Computed values

| compound | space group | system | theory | remark | result | experimental value |
|---|---|---|---|---|---|---|
| Pa2MgSb2N2 | C2/m | - | r²SCAN | - | electron mass (along b) 1.1 m_e; electron mass (at 25° from [101]) 2.7 m_e; electron mass (at 4° from [10−1]) 11 m_e | - |
| CuAl2-type iron digermanide | - | - | GGA-PBE | - | volume 14.4 Å³/atom | - |
| Mg2Pd5Sn | Pbam | (031) surface | r²SCAN | - | surface energy 1.41 J/m2 | - |
| In4B2As3Sb3 | P3m1 | - | optB86b-vdW | doubtful: it includes the strain energy of another functional's geometry | formation energy 0.35 eV/atom | - |
| Bi2CrAlO6 | R3 | - | SevenNet-l3i5 (machine-learned potential) | - | elastic constant C44 59.88 GPa; Poisson's ratio (Hill average) 0.272; longitudinal speed of sound in a polycrystal 4.975 km/s; transverse speed of sound in a polycrystal 2.785 km/s; elastic Debye temperature 404.1 K | - |
| WAsO4 | Pna21 | - | r2SCAN+rVV10 | the magnetic order is undecided | largest atomic moment 0.39 μB; magnetisation 0.14 T; size of the spin polarisation at Fermi level 75 %; lead of parallel spins over the best other order 1 meV per magnetic atom | - |
| NaTlCdTe2 | C2/m | - | r2SCAN+rVV10 | - | energy above hull 18 meV/atom; cohesive energy 2.60 eV/atom; density 6.00 g/cm³; formation energy with spin-orbit coupling -0.604 eV/atom | - |
| NaP15 | P-1 | substitutional C on the P site, on the 2i (0.02, 0.44, 0.34) site | HSE | - | transition level above valence band (0/-1) 0.51 eV; transition level below conduction band (0/-1) 1.54 eV | - |
| YMg2Co | P-1 | (010) surface, ending in Mg over MgCo | r²SCAN | - | surface energy 1.07 J/m2 | - |
| MgTi2O4 | I41/a | - | r2SCAN+U | - | net magnetic moment 0.00 μB/atom | - |
| CoPtCuGa | F-43m | - | r²SCAN | - | interband ε2 (0.5 eV) 48; interband ε2 (0.75 eV) 71; interband ε2 (1 eV) 52; interband ε2 (1.25 eV) 30; interband ε2 (1.5 eV) 22; interband ε2 (2 eV) 13 | - |
| Zr3TaTe8 | R-3m | - | r2SCAN+rVV10 | - | absorption of a small sphere in water (400 to 700 nm) 17 μm²/μm³; absorption of a small sphere in water (700 to 1350 nm) 7.5 μm²/μm³ | - |
| K3YF6 (potassium hexafluoroyttrate) | P21/c | - | r2SCAN+rVV10 | - | volume 18.1 Å³/atom | - |
| Ca2PdZn2 | Immm | (101) surface, ending in half a plane of Zn over Ca | r²SCAN | - | outer atoms move out from slab middle (Zn) -0.26 Å | - |
| InPuF6 | Fm-3m | - | r2SCAN+U | - | sizes of spin moments (with spin-orbit coupling, Pu) 4.24 μB; net spin moment (with spin-orbit coupling) 4.85 μB per formula unit | - |
| CsClF6 | R-3 | (11-20) surface, 7.9 Å film | r²SCAN | - | mean distance to the nearest neighbour 1.940 Å; distance between the film's outermost nuclei 6.890 Å; shortest distance between two atoms 1.729 Å | - |
| Bi4As2Se3 | P-3m1 | substitutional vanadium on the Bi site | r2SCAN+rVV10, against HSE06's band edges | - | defect's donor level, below the conduction-band bottom 0.47 eV; defect's acceptor level, above the valence-band top 0.43 eV; defect's deepest level, from the nearer band edge 0.19 eV | - |
| NaBa4Ru3O12 | P63mc | at 600 K | r²SCAN | - | frequency below which heat is carried in 100 nm grains (50%) 51 cm-1; frequency below which heat is carried in 100 nm grains (90%) 177 cm-1 | - |
| Bi3InSn2Se8 | C2/m | In on Bi's site, site 2a at 0 0 0, in the growth that favours it most | r2SCAN+rVV10 with HSE06 band edges | further charges may be stable | formation energy with Fermi level at valence band top (charge 0) 0.07 eV; formation energy with Fermi level at valence band top (charge -1) 1.14 eV; formation energy with Fermi level at valence band top (charge -2) 2.21 eV | - |
| Cu2AgSn | Fm-3m | - | r²SCAN | - | mean Bader basin volume (Cu) 13.1 Å³; mean Bader basin volume (Ag) 16.9 Å³; mean Bader basin volume (Sn) 19.4 Å³ | - |
| high-temperature barium germanate | - | - | r²SCAN | - | net magnetic moment 0.00 μB/atom | - |
| Sr3SbBr3 | Pm-3m | - | r2SCAN+rVV10 | - | volume 37.3 Å³/atom | - |
| Cs2SnCl2I2 | I4/mmm | neutral Cl vacancy defect, 35 atoms per supercell, pure elements as reference | GGA-PBEsol | - | formation energy 3.09 eV | - |
| Ta2VB2 | P4/mbm | - | r²SCAN | - | states at Fermi level with spin-orbit coupling 0.29 per eV per atom; cohesive energy with spin-orbit coupling 7.23 eV/atom | - |
| K2Zn(H2P2O7)2·2H2O | P-1 | electrons | HSE06 with spin–orbit coupling | - | Seebeck coefficient at 600 K (doping 1e+18 per cm³) -497 μV/K; Seebeck coefficient at 600 K (doping 1e+19 per cm³) -302 μV/K; Seebeck coefficient at 600 K (doping 1e+20 per cm³) -127 μV/K | - |
| Mo alloyed with Sc (T = 500 K) | - | - | r²SCAN | - | free energy of segregation to grain boundaries -0.604 eV; segregation energy at the deepest site -0.860 eV; volume added per dissolved atom 2.910 Å³ | - |
| Rb2TlNbS4 | I-4 | - | r2SCAN+rVV10 shifted to the HSE06 gap | - | theoretical onset above band gap 0.29 eV; onset of direct absorption at 10 per μm 2.92 eV; direct absorption at 589 nm 0.00 per μm; efficiency of an ideal solar cell 0.5 μm thick by direct absorption 9.7 % | - |
| NaMgBN2 | I-4m2 | -2.25% uniaxial strain along [001] | GGA-PBEsol | - | static dielectric constant 6.0 | - |
| BaIrAuSb2 | P4/nmm | - | r2SCAN+rVV10 | - | states at the Fermi level 0.37 per eV per atom | - |
| Zr3Ni4Ge4 | Immm | - | r²SCAN | - | plasma energy 1.8 eV; root mean square Fermi speed 0.25 ×10⁶ m/s; states of both spins at Fermi level 0.30 per eV per atom; electron phonon coupling lambda 0.21; transport electron phonon coupling 0.16; phonon energy below which half of the transport coupling lies 19 meV | - |
| β-TaNO | P21/c | +1% biaxial strain in the (001) plane | DD-r2SCANH | - | theoretical band gap 3.20 eV | unstrained TaNO (P21/c): band gap 2.4 eV (powder, diffuse reflectance) |
| Hf2Ta2C3Cl | R3m | NSP calculation | r²SCAN | - | volume 15.2 Å³/atom | - |